Simulation summary

Experimentally, Sn3O4 (phase not stated) has a band gap of 2.9 eV (approximate value). r2SCAN meta-GGA gives Sn3O4 (C2/c) a computed VBM–CBM gap of 2.43 eV. HSE06 hybrid DFT predicts that NaTl₃V₂O₆F₂ (P3̄m1) has a computed VBM–CBM gap of 4.31 eV. HSE06 hybrid DFT predicts that Tl₃NbO₄ (Imm2) has a computed VBM–CBM gap of 3.57 eV. r2SCAN+D4 gives AlICl₆ (P2₁) a computed VBM–CBM gap of 2.53 eV. HSE06 hybrid DFT predicts that BaLa₂S₄ (Cmcm) has a computed VBM–CBM gap of 2.47 eV. DFT (PBE) gives Eu₂MgSiO₆ (Fm3̄m) a computed VBM–CBM gap of 0.00 eV. r2SCAN meta-GGA predicts that Mn₄SbTe₃ (P6₃/mmc) has a computed VBM–CBM gap of 0.00 eV. As measured, MgAl2S4 (Pnma) has a band gap of 4.33 eV (single crystal, 13 K, optical absorption). PBE0@PBE gives spinel MgAl₂S₄ a computed VBM–CBM gap of 4.19 eV. GW (G₀W₀@PBE) predicts that ScAlN₂ (P3m1) has a computed VBM–CBM gap of 4.27 eV. DD-r2SCANH with spin-orbit coupling gives K3SbS3 (R3m) a computed VBM–CBM gap of 4.53 eV. In the lab, ScRu2 (P63/mmc) shows a band gap of 0 eV (C14, a metal, no gap). r2SCAN meta-GGA predicts that ScRu2 (P63/mmc) has a computed VBM–CBM gap of 0.00 eV. HSE06 hybrid DFT predicts that Tl3HgBr5 (I4/mcm) has a computed VBM–CBM gap of 2.55 eV. HSE06 hybrid DFT gives Na₂CuAuO₄ (P2/c) a computed VBM–CBM gap of 2.16 eV. In experiments on unstrained CdGa2S4 (defect chalcopyrite, I-4), the band gap is 3.44 eV (298 K). HSE06@PBE predicts that CdGa2S4 (Fd-3m) (+2.4% uniaxial strain along [001], other dimensions held) has a computed VBM–CBM gap of 2.14 eV. PW91 predicts that HfWVC₃ (P3m1) has a computed VBM–CBM gap of 0.00 eV. When MnV2O6 (C2/m) is measured, the band gap is 1.31 eV (powder, diffuse reflectance). DFT (PBE) gives MnV₂O₆ (I4/mmm) a computed VBM–CBM gap of 1.24 eV.